First-principles data

CoNiGe (space group Pnma)
functional: DFT-r2SCAN
44 component of the elastic stiffness tensor in Voigt notation: 80.0 GPa
55 component of the elastic stiffness tensor in Voigt notation: 57.1 GPa
66 component of the elastic stiffness tensor in Voigt notation: 68.9 GPa

Sc6Ni2Sb (space group Immm), 121Sb Mössbauer spectrum
functional: DFT-r2SCAN
average isomer shift relative to InSb: 1.60 mm/s

Zr2MoIr (space group Fm-3m)
functional: DFT-r2SCAN
CIELAB lightness L*: 77
a*: 5
b*: -5
chroma (C*ab): 7

GaBiTe2 (space group R-3m)
functional: MACE-MPA-0 (machine-learned potential)
atomic volume: 32.2 Å^3/atom

BiRhSbO6 (space group P-31c)
functional: DFT-r2SCAN
remark: metallic, and in good metals electrons carry most of the heat
Pugh ratio (K/G): 2.00
longitudinal sound velocity vL: 5.27 km/s
transverse elastic wave velocity vt: 2.89 km/s
mean sound velocity vm: 3.22 km/s
Debye temperature (ΘD): 407 K
minimum lattice thermal conductivity: 1.1 W m-1 K-1

Mn2IrSi (space group F-43m)
functional: r2SCAN with spin–orbit coupling
Ir orbital moment for magnetization along [1 −1 1]: -0.027 μB

CsNi(CN)2Cl (space group I4/mmm)
functional: DFT-r2SCAN
effective hole mass parallel to the ab plane: 12 m₀
c-axis hole effective mass: 0.85 m₀

RbCdGeP2 (space group P-1)
functional: DFT-HSE06
theoretical band-gap energy: 1.64 eV

Ba3Mg2Al7 (space group C2/m), Li substitutional on Mg (Li(Mg)), on 1 of 6 sublattice sites
functional: MS-B86bl
remark: doubtful: it includes the strain energy of another functional's geometry
substitutional energy: -0.09 eV

Li4Ba3Sb4 (space group Immm)
functional: r2SCAN+rVV10
ωp: 0.69 eV
rms electron group velocity at EF: 2.80 ×10⁵ m/s
product of resistivity and mean free path: 315 ×10⁻¹⁶ Ω m²
min. plasma freq.: 0.16 eV
maximum plasma frequency: 1.00 eV
ρ0λ along the best axis: 157 ×10⁻¹⁶ Ω m²

BaMgAu2V2O8 (space group P-3)
functional: DFT-r2SCAN
minimum optical phonon frequency ω_min at the Γ point (imaginary modes negative): 12.63 1/cm

Ca5LaAu6 (space group Cmmm)
functional: DFT-r2SCAN
daylight transmission at 10 nm thickness: 65 %
width of the hyperbolic region: 0.00 eV
average interband contribution to Im(ε) in the 800–2500 nm range: 19

(100) Ca3La2Si4 surface (space group P21/c), terminated by Si over La, from the bulk band edges
functional: DFT-HSE06
surface EA: 4.22 eV

Rb4Ce3S8 (space group R-3m)
functional: r2SCAN+rVV10
theoretical band-gap energy: 1.09 eV

amorphous GaGeSeS (atomic ratio Ga:Ge:Se:S = 20:16:14:50)
functional: r2SCAN+rVV10
remark: a learned potential made the glass
isochoric specific heat capacity from harmonic phonons at 500 K: 0.455 kJ/(kg K)
isochoric specific heat capacity from harmonic phonons at 600 K: 0.461 kJ/(kg K)

orthorhombic lead chromate
functional: r2SCAN+rVV10
atomic volume: 14.0 Å^3/atom
experiment: volume 14.40 Å³/atom (diffraction)

SrEuTl2 (space group P4/mmm)
functional: DFT-r2SCAN
Bader volume averaged over Sr sites: 22.1 Å^3
Bader volume averaged over Eu sites: 23.2 Å^3
Bader volume averaged over Tl sites: 42.0 Å^3

FeO (space group I4/mmm), on the lattice of FeN
functional: DFT-PBEsol
total magnetic moment per atom: 0.00 Bohr magnetons per atom

CaRu2Ge2 (space group Fddd)
functional: DFT-r2SCAN
worst-axis resistivity scaling figure of merit ρ0 × λ: 122 ×10⁻¹⁶ Ω m²

ordered Zn0.5Hg0.5S0.5Se0.5 (space group P3m1), under biaxial strain of -4.5% in the (10-10) plane, other dimensions fixed
functional: DFT-PBEsol
strain energy per atom: 49.93 meV atom⁻¹
average in-plane stress (tensile positive): -7.789 GPa

C4H9PO4S (space group Pc)
functional: MACE-MPA-0+D3(BJ) (machine-learned potential)
heat of formation: -0.61 eV atom⁻¹

MgRhSi3 (space group Imm2)
functional: DFT-r2SCAN
D(EF): 0.23 per eV per atom

interface between CoSi and Si(001), with segregated Al
functional: r2SCAN with HSE06 band edges
remark: this method failed its lab check
Schottky barrier Φn: 0.67 eV
Schottky barrier Φp: 0.45 eV

(010) ScCoTiSi2 surface (space group C2/m), 3.9 Å slab
functional: DFT-r2SCAN
average distance from each atom to its closest neighbor: 2.357 Å
height difference between the highest and lowest nuclei in the film: 2.659 Å
minimum interatomic distance: 2.234 Å